Q: What does r²SCAN+U give for rhombohedral TlNi2IrO6 (#146)?
A: The calculated band-gap energy is 0.00 eV.

Task: estimate the DFT-HSE06 result for trigonal InGa2P3 (#156).
Answer: calculated band-gap energy 1.87 eV

Task: estimate the PBEsol with ACBN0's U's result for cubic double perovskite barium zinc tungstate (at the r²SCAN equilibrium geometry).
Answer: calculated band-gap energy 3.88 eV

Q: What does DFT-r2SCAN give for tetragonal NaMgAs (#129)?
A: The calculated band-gap energy is 1.70 eV.

Task: estimate the DSH result for baddeleyite-type NbNO (#14) (+0.5% (010) biaxial strain).
Answer: calculated band-gap energy 2.97 eV
In the lab, NbNO (P21/c) shows an optical gap of 2.1 eV (at an unstated temperature, on a film).

Q: What does DFT-r2SCAN give for KZr18C9Br18 (P-3m1)?
A: The calculated band-gap energy is 0.00 eV.

Q: What does DFT-HSE06 give for monoclinic Ca2MgTeO6 (#12)?
A: The calculated band-gap energy is 5.02 eV.

Task: estimate the DFT-HSE06 result for tetragonal ordered Cs0.5Na0.5N2 (#141).
Answer: calculated band-gap energy 0.00 eV

Q: What does TASK give for Ag2GaBSSe3 (P1) (+2% biaxial strain in the (001) plane, other dimensions held)?
A: The calculated band-gap energy is 2.06 eV.

Task: estimate the HSEsol result for triclinic Zn30OTe24S5 (#1).
Answer: calculated band-gap energy 1.46 eV

Q: What does DD-r²SCANH give for orthorhombic Cs2AuCl (#63)?
A: The calculated band-gap energy is 1.73 eV.

Q: What does r²SCAN+rVV10 give for rhombohedral Tl3Ce3NpSe8 (#166)?
A: The calculated band-gap energy is 0.16 eV.

Task: estimate the DFT-r2SCAN result for tetragonal Ti2NbSn (#131).
Answer: calculated band-gap energy 0.00 eV

Task: estimate the DFT-r2SCAN result for hexagonal ScCuZn (#189).
Answer: calculated band-gap energy 0.00 eV

Task: estimate the G0W0 from PBE result for monoclinic Ga4SnS7 (#7) (at the r²SCAN equilibrium geometry).
Answer: calculated band-gap energy 3.50 eV
Experimentally, it has a band gap of 3.1 eV.

Q: What does DFT-HSE06 give for trigonal In2UO6 (#150)?
A: The calculated band-gap energy is 3.78 eV.

Q: What does DFT-PBEsol give for monoclinic KNaThCl6 (#8)?
A: The calculated band-gap energy is 4.86 eV.

Q: What does DFT-HSE06 give for CdScAu (P-62m) (on the lattice of MgScAu)?
A: The calculated band-gap energy is 0.00 eV.

Q: What does DFT-PBEsol give for SrCa3Au4 (P3m1)?
A: The calculated band-gap energy is 0.00 eV.

Task: estimate the DFT-HSE06 result for cubic GdAlF6 (#225).
Answer: calculated band-gap energy 9.37 eV

Task: estimate the DFT-HSE06 result for rhombohedral LiZr2Rh2CuPbSn (#160).
Answer: calculated band-gap energy 0.66 eV

Q: What does DFT-HSE06 give for a rhombohedral MgCd4Se2Te3(11-20) slab (#160) (8.9-Å-thick slab)?
A: The calculated band-gap energy is 2.28 eV.

Q: What does DFT-HSE06 give for tetragonal NaSr2BiO (#123)?
A: The calculated band-gap energy is 0.89 eV.

Task: estimate the DFT-HSE06 result for CeHf3O8 (P1).
Answer: calculated band-gap energy 3.67 eV